When GeTi3O8 (space group P2/m) is calculated with DFT (r2SCAN), the softest optical mode frequency at q = 0 (negative if unstable) is 107.0 cm-1, the direction-averaged CLTE at room temperature is 7.423 ppm/°C, the Grüneisen coefficient at a temperature of 300 K is 1.749, the C_P(T = 300 K) is 221.2 J/(mol K) and the 298.15 K entropy is 194.2 J/(mol K). When orthorhombic ordered Ge₀.₅Sn₀.₅O₂ (space group Cmmm) is calculated with DFT-PBEsol, the softest optical mode frequency at q = 0 (negative if unstable) is 116.6 cm-1, the direction-averaged CLTE at room temperature is 4.525 ppm/°C, the Grüneisen coefficient at a temperature of 300 K is 0.997, the C_P(T = 300 K) is 55.08 J/(mol K) and the 298.15 K entropy is 50.79 J/(mol K). We ran DFT-PBEsol on Nowotny–Juza LiCdAs and found that its softest optical mode frequency at q = 0 (negative if unstable) is 156.4 cm-1, its direction-averaged CLTE at room temperature is 16.16 ppm/°C, its Grüneisen coefficient at a temperature of 300 K is 1.339, its C_P(T = 300 K) is 71.34 J/(mol K) and its 298.15 K entropy is 103.35 J/(mol K). When antiperovskite La₃InO is calculated with PET-OMAD-S (machine-learned potential), the softest optical mode frequency at q = 0 (negative if unstable) is 62.43 cm-1, the direction-averaged CLTE at room temperature is 11.94 ppm/°C, the Grüneisen coefficient at a temperature of 300 K is 1.486, the C_P(T = 300 K) is 121.60 J/(mol K) and the 298.15 K entropy is 230.35 J/(mol K). When tetragonal NaAlSi (space group P4/nmm) is calculated with PET-OMAD-S (machine-learned potential), the softest optical mode frequency at q = 0 (negative if unstable) is 123.8 cm-1, the direction-averaged CLTE at room temperature is 21.15 ppm/°C, the α_⊥c(300 K) is 17.45 ppm/°C, the α_c at room temperature is 28.55 ppm/°C, the Grüneisen coefficient at a temperature of 300 K is 1.293 and the C_P(T = 300 K) is 69.81 J/(mol K). We ran PET-OMAD-S (machine-learned potential) on tetragonal CaCrO₄ (space group I4₁/amd) and found that its softest optical mode frequency at q = 0 (negative if unstable) is 56.46 cm-1, its direction-averaged CLTE at room temperature is 8.989 ppm/°C, its α_⊥c(300 K) is 5.065 ppm/°C, its α_c at room temperature is 16.84 ppm/°C, its Grüneisen coefficient at a temperature of 300 K is 0.874 and its C_P(T = 300 K) is 111.48 J/(mol K). In the lab, it shows a linear thermal expansion coefficient of 20.6 10⁻⁶/K (powder, along c, 298 to 848 K, variable-temperature X-ray diffraction). When monoclinic InPS (space group P2₁/m) is calculated with PET-OMAD-S (machine-learned potential), the softest optical mode frequency at q = 0 (negative if unstable) is 44.30 cm-1, the direction-averaged CLTE at room temperature is 13.34 ppm/°C, the Grüneisen coefficient at a temperature of 300 K is 1.252, the C_P(T = 300 K) is 70.23 J/(mol K) and the 298.15 K entropy is 96.63 J/(mol K). We ran PET-OMAD-S (machine-learned potential) on orthorhombic ordered Hf₀.₅Zr₀.₅B₂ (space group Pmmm) and found that its softest optical mode frequency at q = 0 (negative if unstable) is 187.8 cm-1, its direction-averaged CLTE at room temperature is 5.117 ppm/°C, its Grüneisen coefficient at a temperature of 300 K is 1.252, its C_P(T = 300 K) is 50.31 J/(mol K) and its 298.15 K entropy is 42.03 J/(mol K). When beta-BeO is calculated with DFT (r2SCAN), the softest optical mode frequency at q = 0 (negative if unstable) is 186.8 cm-1, the α_⊥c(300 K) is 5.096 ppm/°C, the α_c at room temperature is 3.359 ppm/°C, the C_P(T = 300 K) is 26.16 J/(mol K) and the 298.15 K entropy is 14.470 J/(mol K). When BeO (P63mc) is measured, the linear thermal expansion coefficient is 7.1 10⁻⁶/K (in the basal plane, 301 to 525 K) and the linear thermal expansion coefficient is 6.7 10⁻⁶/K (along c, 301 to 747 K). When BeO (hexagonal, P63mc) is measured, the heat capacity is 25.8 J/(mol K) (ceramic, 99.5% pure) and the standard entropy is 3.37 cal/(mol K). We ran DFT-PBEsol on tetragonal Pd₂AgAl (space group P4/mmm) and found that its softest optical mode frequency at q = 0 (negative if unstable) is 107.7 cm-1, its direction-averaged CLTE at room temperature is 12.03 ppm/°C, its Grüneisen coefficient at a temperature of 300 K is 2.155, its C_P(T = 300 K) is 96.40 J/(mol K) and its 298.15 K entropy is 134.88 J/(mol K). We ran DFT-PBEsol on tetragonal TaSe₄ (space group P4/mcc) and found that its softest optical mode frequency at q = 0 (negative if unstable) is 95.53 cm-1, its direction-averaged CLTE at room temperature is 11.83 ppm/°C, its Grüneisen coefficient at a temperature of 300 K is 1.115, its C_P(T = 300 K) is 121.25 J/(mol K) and its 298.15 K entropy is 181.45 J/(mol K). When tetragonal LuInN₂ (space group I4₁/amd) is calculated with DFT (r2SCAN), the softest optical mode frequency at q = 0 (negative if unstable) is 117.7 cm-1, the direction-averaged CLTE at room temperature is 8.792 ppm/°C, the α_⊥c(300 K) is 9.454 ppm/°C, the α_c at room temperature is 7.469 ppm/°C, the Grüneisen coefficient at a temperature of 300 K is 1.841 and the C_P(T = 300 K) is 84.16 J/(mol K).